First-principles data

| formula | space group | system | functional | remark | result | observed |
|---|---|---|---|---|---|---|
| orthorhombic-I zirconium(IV) oxide | - | (001) slab, outermost layer O, subsurface O and Zr, from the bulk band edges | hybrid DFT (HSE06) | - | valence band maximum below the vacuum level 8.9 eV | - |
| AuV6 | R-3 | - | DFT (r2SCAN) | - | unscreened Drude plasma frequency ħω_p 3.03 eV; minimum unscreened plasma energy over polarizations 2.85 eV; first (lowest) plasmon energy 14.37 eV; negative of the ratio of the real to the imaginary part of the permittivity at 633 nm 0.07; absorptance averaged over the solar spectrum in the opaque limit 36 %; T_vis of a 10 nm film 17 % | - |
| ordered Zr0.5Ti0.5N | P4/mmm | nitrogen diffusion via vacancies, path: the easiest | r²SCAN on a learned potential's paths | - | migration barrier 1.44 eV | - |
| a-Si26.7Ca13.8O44N15.5 | - | - | r²SCAN+rVV10 | a learned potential made the glass; this method failed its lab check; its conductivities tend to be low | κ_AF at 300 K 0.895 W m⁻¹ K⁻¹; thermal diffusivity α at 300 K 0.441 mm²/s | - |
| CuNaKSi4O10 | P-1 | - | DFT (r2SCAN) | - | elastic stiffness constant C45 -4.9 GPa; elastic stiffness constant C46 0.5 GPa; elastic stiffness constant C56 -1.0 GPa | - |
| BiCaO3 | R3 | point defect Na_Ca (site 2 of 2), with 25% sodium | DFT (PBEsol) | doubtful: the moment doesn't fit the electron count, so bands are partly filled on this k-mesh | net spin magnetic moment per cell 0.875 Bohr magnetons; largest atomic spin magnetic moment 0.137 Bohr magnetons | - |
| GaFeB | R-3m | - | DFT (r2SCAN) | - | mean atomic volume 11 Å³/atom | - |
| Tl2MgSrCl6 | R-3 | - | DFT (r2SCAN) | - | lowest zone-center optical phonon frequency (negative if imaginary) 30.68 cm-1; ε_∞ (isotropic average) 3.184; long-wavelength index of refraction (isotropic average) 1.784; extraordinary minus ordinary refractive index -0.029 | - |
| ordered Ga0.875Al0.125P | F-43m | point defect H_i, growth conditions giving the lowest defect formation energy | r²SCAN with HSE06 band edges | - | formation energy at the VBM for charge state +1 1.06 eV; formation energy at the VBM for charge state -1 3.48 eV | - |
| MnCo4 | I4/m | - | DFT (r2SCAN) | - | reflectivity (450 nm) 57 %; reflectivity (550 nm) 59 %; reflectivity (633 nm) 60 %; reflectivity (650 nm) 60 % | - |
| AuAgPb4 | P4/mmm | - | DFT (PBEsol) | - | electronic density of states near the Fermi level (within about 0.2 eV) 0.604 states/eV per atom | - |
| Y16Se16F15 | Pm | - | r²SCAN shifted to the HSE06 gap | - | static refractive index n(0) 2.25; electronic contribution to the dielectric constant 5.08; n at 589 nm 2.33 | - |
| CaBa2C6O6N6 | R-3 | point defect La_Ca | hybrid DFT (HSE06) | further charges may be stable | E(+1/-1) - E_VBM 5.07 eV; E_CBM - E(+1/-1) 0.96 eV; E(-1/-3) - E_VBM 5.80 eV; E_CBM - E(-1/-3) 0.23 eV | - |
| Sn2Ag2Ca | C2/m | - | DFT (r2SCAN) | - | reflectivity (450 nm) 49 %; reflectivity (550 nm) 44 %; reflectivity (633 nm) 42 %; reflectivity (650 nm) 41 % | - |
| NiPtCo | P3m1 | - | PET-OMat-S (machine-learned potential) | - | mean atomic volume 13 Å³/atom | - |
| GaV2Nb | P4/mmm | - | DFT (r2SCAN) | - | 4d-projected electron count per Nb site in the occupied bands 4.4; occupied Nb 4d band centre relative to E_F -2.20 eV; 3d-projected electron count per V site in the occupied bands 3.9; occupied V 3d band centre relative to E_F -1.75 eV; 4s-projected electron count per Ga site in the occupied bands 1.1; occupied Ga 4s band centre relative to E_F -7.22 eV | - |
| Pt3HgNa4O8 | C2/m | - | DFT (r2SCAN) | - | Pt–O nearest-neighbor distance 2.02 Å; Na–O nearest-neighbor distance 2.21 Å; Hg–O nearest-neighbor distance 2.27 Å | - |
| Ba4Si3Br2 | P21/c | - | r²SCAN+rVV10 | - | computed energy band gap 0.4 eV | - |
| double perovskite TaLuSr2O6 | - | - | DFT (r2SCAN) | - | mean atomic volume 14 Å³/atom | - |
| AlAuAg2Y4 | R-3m | - | DFT (r2SCAN) | - | 4d-projected electron count per Y site in the occupied bands 2.1; occupied Y 4d band centre relative to E_F -2.11 eV; 4d-projected electron count per Ag site in the occupied bands 9.7; occupied Ag 4d band centre relative to E_F -5.23 eV; 5d-projected electron count per Au site in the occupied bands 9.5; occupied Au 5d band centre relative to E_F -5.11 eV | - |
| FeNi3BaO8 | C2/m | - | r²SCAN+U | - | energy above the convex hull 59 meV per atom; crystal density 4.58 g/cm^3 | - |
| NpCrRa2O6 | Fm-3m | - | r²SCAN+U | - | net magnetization 0.0 μB per atom | - |
| TiSn2Te6 | R-3 | R-3 order with 33% unlike pairs | MS-B86bl | - | computed energy band gap 0.0 eV | - |
| ScFeGe | P4/nmm | Co substituting for Fe, 1 in 8 | DFT (PBEsol) | - | substitutional energy -0.3 eV | - |
| Sr8Ag2Au | C2/m | - | DFT (r2SCAN) | - | electric field gradient (EFG) V_zz at silver nuclei -3.82 ×10²¹ V/m²; asymmetry parameter of the electric field gradient at Ag 0.21 | - |
| WCrGaO6 | P42nm | - | r²SCAN+U | - | elastic stiffness constant C11 302 GPa; elastic stiffness constant C12 207 GPa; elastic stiffness constant C13 150 GPa; elastic stiffness constant C33 468 GPa; elastic stiffness constant C44 117 GPa; elastic stiffness constant C66 216 GPa | - |
| SrVB2O6 | P-1 | (100) slab, outermost layer a half-occupied layer of O, subsurface B, O, a half-occupied layer of O and SrV | r²SCAN+U | - | offset of the empty surface band minimum below the bulk CBM 0.21 eV; mean tensile surface stress (τ_11 + τ_22)/2 0.1 N/m | - |
| Sn2Pd7InAu2 | Cm | - | DFT (PBEsol) | - | mean atomic volume 16 Å³/atom | - |
| Pd2SrAs2 | P4/nmm | - | hybrid DFT (HSE06) | - | computed energy band gap 0.0 eV | Pd2SrAs2 (I4/mmm): band gap = 0 eV (a metal, no gap) |
| β-NaFeO2-type zinc germanium dinitride | - | holes | HSE06 + SOC | - | peak thermoelectric power factor per relaxation time at 300 K 12 ×10¹⁰ W/(m K² s); peak thermoelectric power factor per relaxation time at 600 K 35 ×10¹⁰ W/(m K² s); peak thermoelectric power factor per relaxation time at 900 K 53 ×10¹⁰ W/(m K² s) | - |
| ScNiSr3O6 | C2/c | - | r²SCAN+U | - | mass-specific isochoric heat capacity at 298 K 0.487 J/g·K | - |
| SrLiIBr2 | P21/m | - | r²SCAN+rVV10 shifted to the HSE06 gap | - | refractive index (589 nm, 28° from c) 1.78; RI at 589 nm (along b) 1.79; index of refraction at 29° to the a-axis for a wavelength of 589 nm 1.81 | - |